| crystal | space group | theory | remark | Pugh's ratio B/G | longitudinal elastic wave velocity (v<sub>l</sub>) [km s⁻¹] | transverse sound velocity [km s⁻¹] | average acoustic velocity [km s⁻¹] | Debye temp. [K] | theoretical minimum κ<sub>L</sub> [W/mK] | measured |
|---|---|---|---|---|---|---|---|---|---|---|
| Nb2Ga3 | Fdd2 | r2SCAN meta-GGA | metallic, and in good metals electrons carry most of the heat | 1.96 | 5.66 | 3.12 | 3.48 | 411 | 1.0 | - |
| AlIr<sub>2</sub>YCa | Imm2, #44 | r2SCAN meta-GGA | metallic, and in good metals electrons carry most of the heat | 2.49 | 4.46 | 2.28 | 2.55 | 279 | 0.68 | - |
| Ir<sub>2</sub>Hf<sub>2</sub>Y | I4/mmm, #139 | r2SCAN meta-GGA | metallic, and in good metals electrons carry most of the heat | 4.19 | 3.92 | 1.67 | 1.89 | 201 | 0.52 | - |
| Fe4RhAu | F-43m | r2SCAN meta-GGA | metallic, and in good metals electrons carry most of the heat | 2.16 | 5.16 | 2.76 | 3.08 | 389 | 1.1 | - |
| CuSc<sub>3</sub>Se | Cmcm, #63 | r2SCAN meta-GGA | metallic, and in good metals electrons carry most of the heat | 2.19 | 5.31 | 2.83 | 3.16 | 342 | 0.81 | - |
| Yb<sub>4</sub>OCl<sub>6</sub> | P6<sub>3</sub>mc, #186 | r2SCAN meta-GGA | - | 2.70 | 3.32 | 1.65 | 1.86 | 197 | 0.47 | - |
| SrC6 | P63/mmc | r2SCAN meta-GGA | metallic, and in good metals electrons carry most of the heat | 1.50 | 9.10 | 5.40 | 5.99 | 793 | 2.2 | Debye temperature = 414 K (calorimetric, T^3 term of normal-state low-temperature heat capacity) |
| (N<sub>2</sub>H<sub>6</sub>)(C<sub>2</sub>O<sub>2</sub>N<sub>8</sub>) | P-1, #2 | r²SCAN+rVV10 | - | 1.49 | 4.80 | 2.85 | 3.16 | 461 | 1.4 | - |